DFT results

With PBEsol+DMFT, we obtain for orthorhombic AgPdO2 (space group Pmmm) (biaxial ε∥ = +1%, (001) plane) a Sommerfeld coefficient γ of 3.960 mJ/(mol K²).
With PET-MAD, harmonic, at constant volume, on a structure that the potential relaxed and DFT didn't, we obtain for orthorhombic Pt5Sr3Ba (space group Cmcm) a harmonic heat capacity at 298 K by a learned potential of 219.6 J/(mol K).
Calculations on orthorhombic PtIr2V (space group Ama2) with r²SCAN yield a hull distance of 44 meV atom⁻¹, an atomisation energy per atom of 6.65 eV atom⁻¹, a density of states at the Fermi energy of 0.63 per eV per atom, a Sommerfeld constant without mass enhancement of 5.96 mJ/(mol K²), a density of 18.67 g cm⁻³ and an E_form (SOC) of -0.493 eV atom⁻¹.
With r²SCAN, we obtain for tetragonal GaNi12V3 (space group P4/mmm) a hull distance of 34 meV atom⁻¹, an atomisation energy per atom of 4.76 eV atom⁻¹, a density of states at the Fermi energy of 0.78 per eV per atom, a Sommerfeld constant without mass enhancement of 29.4 mJ/(mol K²) and a density of 8.79 g cm⁻³.
With r²SCAN+rVV10, we obtain for Ag2CuUCl8 (space group P2/m) a hull distance of 47 meV atom⁻¹, an atomisation energy per atom of 3.55 eV atom⁻¹, a density of states at the Fermi energy of 0.20 per eV per atom, a Sommerfeld constant without mass enhancement of 5.5 mJ/(mol K²), a density of 4.60 g cm⁻³ and an E_form (SOC) of -1.310 eV atom⁻¹.
Calculations on tetragonal CuZr3 (space group P4/mmm) with r²SCAN yield a constant-volume heat capacity at 50 K of 38.0 J/(mol K), a constant-volume heat capacity at 100 K of 73.6 J/(mol K), a constant-volume heat capacity at 200 K of 92.0 J/(mol K), a constant-volume heat capacity at 298 K of 96.0 J/(mol K), a constant-volume heat capacity at 600 K of 98.8 J/(mol K) and a constant-volume heat capacity at 1000 K of 99.6 J/(mol K).
With r²SCAN, we obtain for hexagonal Zn6Pr2Ge3 (space group P-62m) a hull distance of 0.0 meV atom⁻¹, a density of states at the Fermi energy of 0.12 per eV per atom, a Sommerfeld constant without mass enhancement of 3.1 mJ/(mol K²) and a density of 7.17 g cm⁻³.
With r²SCAN+U, we obtain for BaV10O15 (space group Cmce) a constant-volume heat capacity at 50 K of 42 J/(mol K), a constant-volume heat capacity at 100 K of 153 J/(mol K), a constant-volume heat capacity at 200 K of 372 J/(mol K), a constant-volume heat capacity at 298 K of 489 J/(mol K), a constant-volume heat capacity at 600 K of 601 J/(mol K) and a constant-volume heat capacity at 1000 K of 632 J/(mol K).
With r²SCAN+U, we obtain for O3-CoNaO2 a constant-volume heat capacity at 50 K of 3.6 J/(mol K), a constant-volume heat capacity at 100 K of 19.6 J/(mol K), a constant-volume heat capacity at 200 K of 53.2 J/(mol K), a constant-volume heat capacity at 298 K of 72.4 J/(mol K), a constant-volume heat capacity at 600 K of 91.6 J/(mol K) and a constant-volume heat capacity at 1000 K of 96.8 J/(mol K).
With r²SCAN, we obtain for orthorhombic PdGeTe (space group Pca21) a hull distance of 25 meV atom⁻¹, an atomisation energy per atom of 3.72 eV atom⁻¹, a density of states at the Fermi energy of 0.14 per eV per atom, a Sommerfeld constant without mass enhancement of 0.99 mJ/(mol K²), a density of 8.02 g cm⁻³ and an E_form (SOC) of -0.304 eV atom⁻¹.
With r²SCAN, we obtain for hexagonal In2CaP2 (space group P63/mmc) a constant-volume heat capacity at 50 K of 35.5 J/(mol K), a constant-volume heat capacity at 100 K of 74.0 J/(mol K), a constant-volume heat capacity at 200 K of 106.5 J/(mol K), a constant-volume heat capacity at 298 K of 115.5 J/(mol K), a constant-volume heat capacity at 600 K of 122.5 J/(mol K) and a constant-volume heat capacity at 1000 K of 124.0 J/(mol K).
Calculations on tetragonal AuCu2 (space group I4/mmm) with r²SCAN yield a hull distance of 25 meV atom⁻¹, an atomisation energy per atom of 3.76 eV atom⁻¹, a density of states at the Fermi energy of 0.28 per eV per atom, a Sommerfeld constant without mass enhancement of 2.01 mJ/(mol K²), a density of 13.26 g cm⁻³ and an E_form (SOC) of -0.029 eV atom⁻¹.
Calculations on tetragonal AlLaGe (space group I41md) with r²SCAN yield a constant-volume heat capacity at 50 K of 23.4 J/(mol K), a constant-volume heat capacity at 100 K of 47.4 J/(mol K), a constant-volume heat capacity at 200 K of 64.5 J/(mol K), a constant-volume heat capacity at 298 K of 69.6 J/(mol K), a constant-volume heat capacity at 600 K of 73.5 J/(mol K) and a constant-volume heat capacity at 1000 K of 74.4 J/(mol K).
With PBEsol+DMFT, we obtain for rhombohedral Co9Nb2Ta(0001) surface (space group R-3m) (6.2 Å thick) a Sommerfeld coefficient γ of 90.72 mJ/(mol K²).
Calculations on La2AsS (space group R-3m) with r²SCAN+rVV10 yield a hull distance of 0.0 meV atom⁻¹, an atomisation energy per atom of 5.82 eV atom⁻¹, a density of states at the Fermi energy of 0.36 per eV per atom, a Sommerfeld constant without mass enhancement of 3.44 mJ/(mol K²) and a density of 5.84 g cm⁻³.
With r²SCAN, we obtain for cubic NbCa6O8 (space group Fm-3m) a lattice vibrational entropy at 50 K of 9 J/(mol K), a lattice vibrational entropy at 100 K of 54 J/(mol K), a lattice vibrational entropy at 200 K of 184 J/(mol K), a lattice vibrational entropy at 298 K of 297 J/(mol K), a lattice vibrational entropy at 600 K of 532 J/(mol K) and a lattice vibrational entropy at 1000 K of 718 J/(mol K).
With PBEsol+DMFT, we obtain for tetragonal Ni2RuIrSi2 (space group P4mm) a Sommerfeld coefficient γ of 16.674 mJ/(mol K²).
In experiments on MoPb2O5 (C2/m), the heat capacity is 172 J/(mol K) (powder, 298.15 K, thermal relaxation calorimetry). Calculations on lanarkite-type MoPb2O5 with r²SCAN yield a constant-volume heat capacity at 50 K of 62.4 J/(mol K), a constant-volume heat capacity at 100 K of 100.0 J/(mol K), a constant-volume heat capacity at 200 K of 140.8 J/(mol K), a constant-volume heat capacity at 298 K of 161.6 J/(mol K), a constant-volume heat capacity at 600 K of 186.4 J/(mol K) and a constant-volume heat capacity at 1000 K of 194.4 J/(mol K).
With r²SCAN, we obtain for hexagonal RhMo (space group P-6m2) a wavenumber of the lowest-lying optical phonon at the Brillouin zone centre (negative if imaginary) of 156.6 1/cm, an average linear CTE at 300 K of 7.159 ppm/K, a linear thermal expansivity normal to the c-axis at 300 K of 5.976 ppm/K, a linear thermal expansion coefficient parallel to the c axis at 300 K of 9.525 ppm/K, a Grüneisen parameter at 300 K of 2.207 and a CP(T = 300 K) of 48.96 J/(mol K).
With r²SCAN+rVV10, we obtain for a-GeTeSe (atomic ratio Ge:Te:Se = 18:34:48) (remark: a learned potential made the glass) a vibrational entropy S_vib at 300 K of 5.35 k_B per atom and an E_ZPE of 23.8 meV atom⁻¹.
With r²SCAN, we obtain for cubic PtNi4Hf (space group F-43m) a hull distance of 0.0 meV atom⁻¹, an atomisation energy per atom of 5.63 eV atom⁻¹, a density of states at the Fermi energy of 0.63 per eV per atom, a Sommerfeld constant without mass enhancement of 8.82 mJ/(mol K²), a density of 13.4 g cm⁻³ and an E_form (SOC) of -0.516 eV atom⁻¹.
Calculations on tetragonal Ag2ScSi2 (space group I4/mmm) with r²SCAN yield a hull distance of 100 meV atom⁻¹, an atomisation energy per atom of 4.07 eV atom⁻¹, a density of states at the Fermi energy of 0.24 per eV per atom, a Sommerfeld constant without mass enhancement of 2.80 mJ/(mol K²) and a density of 6.04 g cm⁻³.
With r²SCAN, we obtain for orthorhombic CoFeB (space group Fmmm) a hull distance of 45 meV atom⁻¹, an atomisation energy per atom of 5.41 eV atom⁻¹, a density of states at the Fermi energy of 0.51 per eV per atom, a Sommerfeld constant without mass enhancement of 3.60 mJ/(mol K²) and a density of 7.87 g cm⁻³.
With r²SCAN, we obtain for Cu6Sn5:In (2 In_Sn per 10 Sn sites) a (V_compound − V_elements)/V_elements of -6.12 %, a ΔfH of -0.0522 eV/atom and a formation energy relative to competing phases of -0.0047 eV/atom.
With r²SCAN, we obtain for rhombohedral IrNiCo2Sc4 (space group R-3m) a hull distance of 9 meV atom⁻¹, an atomisation energy per atom of 5.24 eV atom⁻¹, a density of states at the Fermi energy of 0.35 per eV per atom, a Sommerfeld constant without mass enhancement of 6.64 mJ/(mol K²), a density of 7.12 g cm⁻³ and an E_form (SOC) of -0.569 eV atom⁻¹.
With PBEsol+DMFT, we obtain for RhAgCu5Al (space group Pmm2) (+2.25% shear strain between [010] and [001]) a Sommerfeld coefficient γ of 7.848 mJ/(mol K²).
With r²SCAN, we obtain for trigonal ZrHfCTe (space group P-3m1) a hull distance of 67 meV atom⁻¹, an atomisation energy per atom of 6.48 eV atom⁻¹, a density of states at the Fermi energy of 0.20 per eV per atom, a Sommerfeld constant without mass enhancement of 1.84 mJ/(mol K²), a density of 9.50 g cm⁻³ and an E_form (SOC) of -0.991 eV atom⁻¹.
Calculations on orthorhombic SnRh2Ge (space group Pmmn) with r²SCAN yield a hull distance of 10 meV atom⁻¹, an atomisation energy per atom of 5.05 eV atom⁻¹, a density of states at the Fermi energy of 0.29 per eV per atom, a Sommerfeld constant without mass enhancement of 2.72 mJ/(mol K²), a density of 9.60 g cm⁻³ and an E_form (SOC) of -0.538 eV atom⁻¹.
Calculations on trigonal Ti6O (space group P-31m) (uniaxial strain ∥ [0001]: -1%) with PBEsol+DMFT yield a Sommerfeld coefficient γ of 13.230 mJ/(mol K²).
Calculations on orthorhombic ZnAu2Zr (space group Pmmn) with r²SCAN yield a hull distance of 0.0 meV atom⁻¹, an atomisation energy per atom of 4.01 eV atom⁻¹, a density of states at the Fermi energy of 0.38 per eV per atom, a Sommerfeld constant without mass enhancement of 3.56 mJ/(mol K²), a density of 12.87 g cm⁻³ and an E_form (SOC) of -0.531 eV atom⁻¹.
Calculations on LaRh2Zn3 (space group P6/mmm) (-1% uniaxial strain along [1-100]) with PBEsol+DMFT yield a Sommerfeld coefficient γ of 8.190 mJ/(mol K²).
With r²SCAN+rVV10, we obtain for trigonal Sn6BaTe8 (space group P-3) a hull distance of 101 meV atom⁻¹, an atomisation energy per atom of 3.29 eV atom⁻¹, a density of states at the Fermi energy of 0.47 per eV per atom, a Sommerfeld constant without mass enhancement of 16.7 mJ/(mol K²), a density of 6.13 g cm⁻³ and an E_form (SOC) of -0.413 eV atom⁻¹.